compound; symmetry; system; experiment; method; volume [Å³ per atom]
RbK2PrV2O8; #12; -; -; DFT-r2SCAN; 17.6
Y2CoZn2; #12; -; -; DFT-r2SCAN; 20.3
Sc4MgAl3; #123; -; -; DFT-r2SCAN; 20.0
Sr2Bi2Te5; #164; -; -; r2SCAN+rVV10; 36.0
Bi8S3; R-3m; -; -; DFT-r2SCAN; 32.0
Ga2ZrBr6; #14; -; -; r2SCAN+rVV10; 30.2
CdSnBi2; Fm-3m; at 3 GPa; -; MS-PBEl; 26.7
SrN2; I4/mmm; -; -; vdW-DF-C09; 14.7
Mn5Ge; #65; -; -; DFT-r2SCAN; 14.8
cubic perovskite BaBiO3; -; -; BaBiO3 (C2/m): volume 16.35 Å³/atom (diffraction); DFT-r2SCAN; 16.7
SnPbGe7Si; Cm; -; -; GFN1-xTB (tight binding); 26.1
RbBiMn2Cl8; #2; -; -; r2SCAN+U+rVV10; 28.3
LaYCu4Si4; #65; -; -; r2SCAN+rVV10; 16.2
CaCoAgSi2; #119; -; -; SevenNet-0 (machine-learned potential); 17.4
ScZrN; #156; -; -; DFT-PBEsol; 15.8
VNi12Al3; #123; -; -; DFT-r2SCAN; 10.9